Simulation summary

compound  symmetry  observed  method  remark  result
La$_{2}$IrGe$_{3}$  Fmmm  -  r²SCAN  -  resistivity times mean free path along worst axis 58.3 ×10⁻¹⁶ Ω m²
LiAgSiF6  P-31c  -  r²SCAN  -  distance to the next valence band 0.00 eV
cubic CdTe(100) on trigonal Te(10$\bar{1}$0)  -  the interface of Te with CdTe: valence band offset = 0.26 eV (in size, photoemission)  r2SCAN+rVV10 with dielectric-dependent hybrid r2SCAN band edges  this method missed its lab check  valence offset (film less substrate) -0.39 eV; conduction offset (film less substrate) 0.98 eV
C$_{12}$H$_{13}$NO$_{3}$  P2$_{1}$  -  r2SCAN+rVV10  -  mean Bader charge (C) 0.34 e; mean Bader charge (H) 0.06 e; mean Bader charge (O) -1.19 e; mean Bader charge (N) -1.27 e
Ta2Rh2GaSb  I-42d  -  r²SCAN  -  electron Frohlich coupling 0.199; electron polaron binding 6.3 meV; electron polaron mass 0.32 m_e; hole Frohlich coupling 0.286; hole polaron binding 9.0 meV; hole polaron mass 0.68 m_e
Ba$_{3}$In$_{2}$GeSi  Imm2  -  r²SCAN  -  states at the Fermi level per eV per atom of its element (Ba 5d) 0.51; states at the Fermi level per eV per atom of its element (In 5s) 0.037; states at the Fermi level per eV per atom of its element (In 5p) 0.27; states at the Fermi level per eV per atom of its element (Ge 4s) 0.006; states at the Fermi level per eV per atom of its element (Ge 4p) 0.19; states at the Fermi level per eV per atom of its element (Si 3p) 0.19
beta-SrBr$_{2}$  Fm$\bar{3}$m  -  LDA  -  lowest optical phonon at the zone centre (negative if imaginary) 118.4 cm⁻¹
SrNb$_{2}$O$_{6}$  C2/c  SrNb2O6 (P21/c): volume = 13.18 Å³/atom (diffraction)  r2SCAN+rVV10  -  volume 13 Å³/atom
TeO$_{2}$(100) with a RuAl(110) overlayer  -  -  r2SCAN+rVV10 with HSE06 band edges  -  electron barrier 1.89 eV
GdSbO$_{4}$  P2$_{1}$/c  -  r²SCAN  -  electron mass (along b) 0.48 m_e; electron mass (at 4° from the normal to the ab plane) 0.55 m_e; electron mass (at 4° from a) 0.67 m_e
half-Heusler LiAlGe  -  -  r2SCAN + SOC  The undoped crystal's own electrons and holes change the coefficient by 10 μV/K or more up to 10¹⁸ per cm³ at 300 K, up to 10¹⁹ at 600 K and up to 10²⁰ at 900 K, and the second set's often at heavier doping and lower temperature too. Those values hang on the gap, and on giving electrons and holes the same relaxation time. r2SCAN usually makes a gap too narrow. HSE06 gives these bands a gap of 0.35 eV  undoped conductivity over relaxation time (300 K) 0.026 ×10¹⁸ per Ω m s; undoped conductivity over relaxation time (600 K) 0.73 ×10¹⁸ per Ω m s; undoped conductivity over relaxation time (900 K) 2.9 ×10¹⁸ per Ω m s
C$_{5}$H$_{12}$CuN$_{2}$O$_{4}$  P$\bar{1}$  -  r2SCAN+rVV10  -  energy above hull 359 meV/atom; cohesive energy 4.10 eV/atom; density 1.92 g/cm³
CaInAlTe$_{4}$  P4/nbm  -  HSE06  -  theoretical smallest direct gap 1.573 eV
ErSb/InP(001) contact  -  -  r2SCAN with HSE06 band edges  this method failed a lab check: a barrier's change between two contacts on one III–V crystal; this method failed a lab check: a barrier's change between two nitrides or other such compounds on Si or Ge; 4f levels left out  electron barrier 0.32 eV; hole barrier 1.02 eV
Te$_{2}$SeO$_{7}$  Pmn2$_{1}$  -  r2SCAN+rVV10  -  bulk over shear modulus 1.71; longitudinal sound speed 3.55 km/s; transverse sound speed 2.04 km/s; mean sound speed 2.26 km/s; Debye temperature 273 K; minimum lattice thermal conductivity 0.70 W/(m K)
ScMg5In2  Amm2  -  r²SCAN  metallic, and in good metals electrons carry most of the heat  bulk over shear modulus 2.64; longitudinal sound speed 4.49 km/s; transverse sound speed 2.25 km/s; mean sound speed 2.53 km/s; Debye temperature 268 K; minimum lattice thermal conductivity 0.64 W/(m K)